Calculations on tetragonal NiLiBr₄ in I-4, tetragonal with r²SCAN (remark: not the ground state; without LO-TO splitting) yield a top optical phonon of 303 cm⁻¹.

Calculations on orthorhombic CuCa₂O₃ in Immm, orthorhombic with vdW-DF-cx (remark: without LO-TO splitting) yield a top optical phonon of 667 cm⁻¹. Experiment gives CuCa2O3 (Immm) a highest zone-centre phonon of 670 cm⁻¹ (powder, FTIR transmission).

Calculations on ScGeSe3 in Cmc21 with r²SCAN+rVV10 (remark: has imaginary modes; without LO-TO splitting) yield a top optical phonon of 285 cm⁻¹.

Calculations on MgZrCuAg in F-43m with SevenNet-0 (machine-learned potential) (remark: without LO-TO splitting) yield a top optical phonon of 230 cm⁻¹.

With r²SCAN, we obtain for TiNbMoZn in P4mm (remark: without LO-TO splitting) a top optical phonon of 274 cm⁻¹.

Calculations on monoclinic AuSbO₄ in Cc, monoclinic with r²SCAN (remark: without LO-TO splitting) yield a top optical phonon of 827 cm⁻¹.

Calculations on hexagonal VYN₂ in P6₃/mmc, hexagonal with GGA-PBEsol (remark: without LO-TO splitting) yield a top optical phonon of 696 cm⁻¹.

Calculations on Ta3Rh5 in Cmmm with MACE-MPA-0 (machine-learned potential) (remark: without LO-TO splitting) yield a top optical phonon of 199 cm⁻¹.

With r²SCAN, we obtain for MgSiO₃ post-perovskite (uniaxial strain ε = +2% along [010]) (remark: without LO-TO splitting) a top optical phonon of 827 cm⁻¹. As measured, unstrained MgSiO3 (R-3) has a highest zone-centre phonon of 802 cm⁻¹ (powder, 293 K, Raman spectroscopy).

Calculations on orthorhombic Ga₂Ca₅As₆ in Pbam, orthorhombic with r²SCAN (remark: without LO-TO splitting) yield a top optical phonon of 272 cm⁻¹.

With HSE, we obtain for rhombohedral Fe₃Cd₂Si in R-3m, rhombohedral (remark: without LO-TO splitting) a top optical phonon of 402 cm⁻¹.

Calculations on TiPt5P in P4/mmm with GGA-PBEsol (remark: without LO-TO splitting) yield a top optical phonon of 355 cm⁻¹.

Calculations on rhombohedral PtPdSr₂ in R3m, rhombohedral (same cell size and shape as Sr₂PdCu) with GGA-PBEsol (remark: without LO-TO splitting) yield a top optical phonon of 229 cm⁻¹.

Calculations on tetragonal TiCs₂Br₅I in I4mm, tetragonal with r²SCAN (remark: without LO-TO splitting) yield a top optical phonon of 252 cm⁻¹.

With GGA-PBEsol, we obtain for monoclinic In₂Sb in C2/m, monoclinic (remark: without LO-TO splitting) a top optical phonon of 117 cm⁻¹.

With DFT-LDA, we obtain for tetragonal Ni₂Cr₃ in P4/mmm, tetragonal (remark: doubtful: it relaxed to a cell whose proportions differ from the given one's by over 8%; without LO-TO splitting) a top optical phonon of 314 cm⁻¹.

With r²SCAN, we obtain for rhombohedral In₅AlN₆ in R3, rhombohedral (remark: without LO-TO splitting) a top optical phonon of 636 cm⁻¹.

Calculations on trirutile Fe₂LiF₆ in P4₂nm, tetragonal with r²SCAN+U (remark: without LO-TO splitting) yield a top optical phonon of 563 cm⁻¹.

With r²SCAN+rVV10, we obtain for triclinic HgAsF₆Br in P1, triclinic (remark: without LO-TO splitting) a top optical phonon of 720 cm⁻¹.

Calculations on chalcopyrite GaCuTe₂ with r²SCAN (remark: without LO-TO splitting) yield a top optical phonon of 205 cm⁻¹.

With PET-OMat-S (machine-learned potential), we obtain for cubic GaCoRuZr in F-43m, cubic (remark: without LO-TO splitting) a top optical phonon of 216 cm⁻¹.

Calculations on triclinic AlInAg₂S₂Se₂ in P1, triclinic with HSE (remark: without LO-TO splitting) yield a top optical phonon of 422 cm⁻¹.

Calculations on monoclinic CdAuTlS₂ in P2/c, monoclinic with GGA-PBEsol (remark: without LO-TO splitting) yield a top optical phonon of 332 cm⁻¹.

With GGA-PBEsol, we obtain for monoclinic Cs₂TeBr₄I₂ in C2/m, monoclinic (remark: doubtful: it relaxed to a cell whose proportions differ from the given one's by over 8%; without LO-TO splitting) a top optical phonon of 188 cm⁻¹.

With PET-OMat-S (machine-learned potential), we obtain for trigonal WGaCN in P3m1, trigonal (remark: without LO-TO splitting) a top optical phonon of 686 cm⁻¹.

With r²SCAN+D3(BJ), we obtain for trigonal W₄S₅Se₃ in P3m1, trigonal (external pressure of 1 GPa) (remark: without LO-TO splitting) a top optical phonon of 439 cm⁻¹.

With GGA-PBEsol, we obtain for FeWF6 in Fm-3m (remark: without LO-TO splitting) a top optical phonon of 569 cm⁻¹.

With r²SCAN+rVV10, we obtain for rhombohedral BiSb₃Te₆ in R-3m, rhombohedral (remark: without LO-TO splitting) a top optical phonon of 167 cm⁻¹.

With vdW-DF2, we obtain for tetragonal PbCoMg in P4/nmm, tetragonal (remark: without LO-TO splitting) a top optical phonon of 245 cm⁻¹.

Calculations on Zr3FeRh2 in P4/mmm with HSE (remark: doubtful; without LO-TO splitting) yield a top optical phonon of 224 cm⁻¹.

Calculations on cinnabar (HgS) (+0.75% shear deformation between [0001] and [1-100]) with SevenNet-l3i5+D3(BJ) (machine-learned potential) (remark: without LO-TO splitting) yield a top optical phonon of 326 cm⁻¹. Experimentally, unstrained HgS (P3121) has a highest zone-centre phonon of 342 cm⁻¹ (Raman and infrared spectroscopy).

Calculations on orthorhombic VZrP in Pnma, orthorhombic with r²SCAN (remark: without LO-TO splitting) yield a top optical phonon of 393 cm⁻¹.